When Pb₂SeTe [#31] is calculated with evGW0@PBEsol, the theoretical energy gap is 0.84 eV. In experiments on PbSe0.5Te0.5 (alloy, Fm-3m), the band gap is 0.3 eV (300 K, optical gap).
When ScPrTeO₆ [#163] is calculated with r2SCAN (remark: 4f levels left out), the theoretical energy gap is 4.10 eV.
When BiSbAlS₄Br [#8] (-0.8% biaxial strain in the (001) plane) is calculated with r²SCAN+D3(BJ), the theoretical energy gap is 1.89 eV.
When PdV₃C [#12] is calculated with r2SCAN, the theoretical energy gap is 0.00 eV.
When Co₄As₄Te₃Se [#146] is calculated with mBEEF, the theoretical energy gap is 0.60 eV.
When ScY₃Mg₂ [#123] (+3% uniaxial strain along [100], other dimensions held) is calculated with HSE06, the theoretical energy gap is 0.00 eV.
When ZrTl₂F₆ [#164] is calculated with GLLB-SC, the theoretical energy gap is 7.92 eV.
When BiScO4 [P2/c] is calculated with HSE06, the theoretical energy gap is 2.58 eV.